DFT results

Calculations on Li2ZrO3(010) (Cmmm) (9.5 Å slab) with HSEsol yield a calculated energy band gap of 5.3 eV. Measurements on bulk Li2ZrO3 (C2/c) find a smallest direct gap of 5.5 eV (powder, UV-vis diffuse reflectance).
Calculations on Sb2OSe2 (C2/m) with DFT-HSE06 yield a calculated energy band gap of 1.4 eV.
Calculations on TlGaAlP3 (P3m1) (using the InGaAlP3 cell parameters) with DFT-HSE06 yield a calculated energy band gap of 1.4 eV.
Calculations on monoclinic CuF2 (P21/c) with DFT-HSE06 yield a calculated energy band gap of 4.8 eV.
With r2SCAN+rVV10, we obtain for Hg2GeTe4 (Pmn21) a calculated energy band gap of 0.7 eV. When Hg2GeTe4 (I-4) is measured, the band gap is 0.4 eV (polycrystal, Goldsmid-Sharp estimate from the measured Seebeck maximum).
Calculations on WNiRhIr (I-4m2) with DFT-r2SCAN yield a calculated energy band gap of 0.0 eV.
Calculations on CdGaAlSe4 (I-4) with GW (G0W0@r2SCAN) yield a calculated energy band gap of 3.1 eV.
With AM05, we obtain for In2AlGaS4 (C2) (remark: doubtful: it relaxed to a cell whose proportions differ from the given one's by over 8%) a calculated energy band gap of 1.6 eV.
Calculations on K2PuS3 (C2/m) with DFT-HSE06 yield a calculated energy band gap of 1.6 eV.
Calculations on KSr3Br7 (C2/m) with DFT-HSE06 yield a calculated energy band gap of 5.1 eV.
With DFT-PBEsol, we obtain for VMoAs2 (P-3m1) a calculated energy band gap of 0.0 eV.
With revTPSS, we obtain for Ba2CaH6 (P-3m1) a calculated energy band gap of 2.6 eV.
With DFT-r2SCAN, we obtain for K4P4O12·2H2O (P-1) a calculated energy band gap of 6.0 eV.
With TASK, we obtain for wurtzite-stannite Cu2ZnGeS4 (Pmn21) (ε_[010] = +1.6%, uniaxial) a calculated energy band gap of 1.4 eV. In the lab, unstrained Cu2ZnGeS4 (orthorhombic, Pmn21) shows a band gap of 2.0 eV.
Calculations on BeCuF4 (P21/c) with WC yield a calculated energy band gap of 0.5 eV.
With r2SCAN+rVV10, we obtain for InPO3 (P-421c) a calculated energy band gap of 2.3 eV.
With evGW@r2SCAN, we obtain for MgTe (P42/mnm) a calculated energy band gap of 4.5 eV. Experiment gives MgTe (phase not stated) a band gap of 3.49 eV.
With DFT-HSE06, we obtain for Ti3Pt4Bi4 (I-42m) a calculated energy band gap of 0.7 eV.
Calculations on MgGeN2 (Cm) with DFT-HSE06 yield a calculated energy band gap of 2.8 eV. Experiment gives MgGeN2 (Pna21) a band gap of 4.28 eV (film, optical transmittance).
With DFT-HSE06, we obtain for Na5CoH8 (Cmmm) a calculated energy band gap of 4.0 eV.
With DFT-HSE06, we obtain for orthorhombic Li3VF6 a calculated energy band gap of 3.7 eV.
Calculations on CaPbF6 (Fm-3m) with DFT-r2SCAN yield a calculated energy band gap of 4.5 eV.
With DFT-r2SCAN, we obtain for VPd (P4/nmm) (on the lattice of TaPd) a calculated energy band gap of 0.0 eV.
Calculations on MgMnSnCl6 (P-31c) with DFT-HSE06 yield a calculated energy band gap of 4.2 eV.